First-principles data

lanthanum borate in Pmma was studied in HSE06 hybrid DFT, where its theoretical VBM–CBM gap equals 6.19 eV. Within DFT-LDA, aluminum arsenate in C222_1 (-3% (001) biaxial strain) is found to have a theoretical VBM–CBM gap of 4.07 eV. When MgTe (F-43m) is measured, the band gap is 3.5 eV (quoted in the Experimental column of Table 1). zinc blende magnesium telluride was studied in HSE06+D3, where its theoretical VBM–CBM gap equals 3.49 eV. CaAu2Zn2In in P-3m1 was studied in r2SCAN meta-GGA, where its theoretical VBM–CBM gap equals 0.00 eV. Within SCAN0, YScAlN3 in P3m1 (under uniaxial strain of +1.6% in the [1-100] direction, other dimensions fixed) is found to have a theoretical VBM–CBM gap of 2.34 eV. Within HSE06 hybrid DFT, AgPdS4 in P2/c is found to have a theoretical VBM–CBM gap of 0.00 eV. Ba3BiFe2O8 in P-3m1 was studied in HSE06 hybrid DFT, where its theoretical VBM–CBM gap equals 1.49 eV. Zn5STe4 in I-4m2 was studied in vdW-DF-cx, where its theoretical VBM–CBM gap equals 1.25 eV. Within r2SCAN meta-GGA, GaAl2P3 in P6_3mc is found to have a theoretical VBM–CBM gap of 1.83 eV. C13H18O2S5 in C2/c was studied in HSE06 hybrid DFT, where its theoretical VBM–CBM gap equals 3.07 eV. Within r2SCAN meta-GGA, BiSbSi2O7 in C2 is found to have a theoretical VBM–CBM gap of 2.59 eV. In the lab, unstrained Au3Cu (ordered L1_2, Pm-3m) shows a band gap of 0 eV (metallic, no gap). Within HISS, Au3Cu in Pm-3m (strained +3.6% in shear between [110] and [001]) is found to have a theoretical VBM–CBM gap of 0.00 eV. BaGa2Al4 in Cmmm was studied in r2SCAN meta-GGA, where its theoretical VBM–CBM gap equals 0.00 eV. Ba2Ti6O11N2 in Cm was studied in HSE06 hybrid DFT, where its theoretical VBM–CBM gap equals 3.21 eV. Within HSE06 hybrid DFT, Co2Pd in I4/mmm is found to have a theoretical VBM–CBM gap of 0.00 eV. Within HSE06 hybrid DFT, K2Mn3(SO4)3(OH)2·2H2O in Cmc2_1 is found to have a theoretical VBM–CBM gap of 5.09 eV. Mo2NiIr in Pmm2 was studied in r2SCAN meta-GGA, where its theoretical VBM–CBM gap equals 0.00 eV. Within r2SCAN meta-GGA, K2CaCu3F12 in C2/m is found to have a theoretical VBM–CBM gap of 0.00 eV. Within HSE06 hybrid DFT, KMgAsI6 in P312 is found to have a theoretical VBM–CBM gap of 3.13 eV. KYMo2O8 in P-3m1 was studied in HSE06 hybrid DFT, where its theoretical VBM–CBM gap equals 5.55 eV. In the lab, LiMgN (alloy, Fm-3m) shows a band gap of 3.2 eV (photoacoustic spectroscopy). Within GGA-PBEsol, lithium magnesium nitride in F-43m is found to have a theoretical VBM–CBM gap of 2.36 eV. Within r2SCAN0, Ga3P2As in P3m1 (+1.5% (0001) biaxial strain) is found to have a theoretical VBM–CBM gap of 2.70 eV. Within HSE06 hybrid DFT, LaScOS2 in P4/nmm (lattice parameters set to LaScOSe2 values) is found to have a theoretical VBM–CBM gap of 1.52 eV. Within r2SCAN+U, MnGaRuO6 in P4_2nm is found to have a theoretical VBM–CBM gap of 0.00 eV.